crystal, symmetry, system, method, atomic volume [Å3/atom], experiment
Mg5Zn6, Cmmm, -, DFT-r2SCAN, 17, -
Mg2Zn3O5, I4/mmm, -, DFT-r2SCAN, 10, -
Sc2NiIn, P4/mmm, -, MACE-MPA-0 (machine-learned potential), 19, -
Ca8CuGa2, C2/m, -, DFT-r2SCAN, 31, -
ZnGa2GeN4, Pmm2, -, DFT-r2SCAN, 11, -
InGa5BAs7, R3m, +3% uniaxial strain parallel to [0001], HISS, 22, -
cubic spinel CoFe2O4, -, -, rigid-ion Morse (force field), 10, -
VTa2NbC4, Cmmm, -, DFT-r2SCAN, 11, -
Ga2AlN3, P3m1, -, PET-OMat-S (machine-learned potential), 11, -
TaNb2W2Mo, Amm2, -, GAM, 17, -
Ta5VMo6, Immm, -, DFT-r2SCAN, 16, -
Zr3VP4, P3m1, -, DFT-PBEsol, 17, -
Ta2W2MoN5, P3m1, +0.8% uniaxial strain parallel to [0001], MS-PBEl, 10, -
Y2MgMnC, P4/mmm, -, DFT-r2SCAN, 20, -
bromellite (BeO), -, -, RPBE, 7, volume 6.90 Å³/atom (diffraction)
AgTiTe3, P2_1/m, -, r2SCAN+rVV10, 28, -